DFT results

BeCaSrN₂ in P4/mmm, #123 by r2SCAN => average volume per atom 15.9 Å³ per atom
CoMn₂Sb in Cmcm, #63 by r2SCAN => average volume per atom 15.2 Å³ per atom
Al₂InBN₄ in P4̄2m, #111, +2% strain applied along the [001] axis by PBEsol => average volume per atom 10.3 Å³ per atom
Sc₃AsSe₂Cl₂ in Immm, #71 by HSE06+D3 => average volume per atom 22.7 Å³ per atom
rock-salt HfC in Fm-3m by optB88-vdW => average volume per atom 12.3 Å³ per atom
Pt by LDA => average volume per atom 14.7 Å³ per atom [expt.: volume = 15.08 Å³/atom (diffraction)]
SrGeN₂ in I4̄2d, #122 by PBE => average volume per atom 14.7 Å³ per atom
Ru₂La₂Ge in Immm, #71 by r2SCAN => average volume per atom 21.7 Å³ per atom
ZnHfF6 in R-3 by r2SCAN => average volume per atom 14.5 Å³ per atom
Li5VOF5 in C2/m by r²SCAN+U => average volume per atom 8.7 Å³ per atom
AlTi₂N in P6₃/mmc, #194, under biaxial strain of -1.2% in the (0001) plane by r2SCAN => average volume per atom 12.8 Å³ per atom
IrK₄O₄ in C2/m, #12 by r2SCAN => average volume per atom 18.9 Å³ per atom
MnThN3 in Pm-3m by r2SCAN => average volume per atom 11.1 Å³ per atom
Co₆TiLiC₂ in P4/mmm, #123 by MACE-MPA-0 (machine-learned potential) => average volume per atom 10.5 Å³ per atom
trigonal Y₂O₂S by r2SCAN => average volume per atom 16.4 Å³ per atom
L12 NiPt3 in Pm-3m by r²SCAN+rVV10 (remark: doubtful) => average volume per atom 14.1 Å³ per atom
Fe₄Mn₂Cs₃As₆ in Fmmm, #69 by r2SCAN => average volume per atom 25.2 Å³ per atom
Hg₂Ge in Fm3̄m, #225 by r2SCAN => average volume per atom 24.6 Å³ per atom
PtZrGe in F4̄3m, #216 by PBEsol => average volume per atom 19.2 Å³ per atom [expt.: PtZrGe (Pnma): volume = 16.91 Å³/atom (295 K, diffraction)]
TaHfH₄ in P4/mmm, #123 by r2SCAN => average volume per atom 8.1 Å³ per atom
MnPSe₃ in R3̄, #148 by r²SCAN+rVV10 => average volume per atom 23.4 Å³ per atom
wurtzite AlN in P63mc, -1% biaxial strain in the (0001) plane by PET-MAD-S 1.6 (machine-learned potential) => average volume per atom 10.3 Å³ per atom [expt.: unstrained AlN (P63mc): volume = 10.43 Å³/atom (diffraction)]
anatase-type SnO2 in I41/amd by rigid-ion Morse (force field) => average volume per atom 13.2 Å³ per atom [expt.: SnO2 (P42/mnm): volume = 11.92 Å³/atom (diffraction)]
NbTiN₃ in R3̄, #148 by r2SCAN => average volume per atom 11.1 Å³ per atom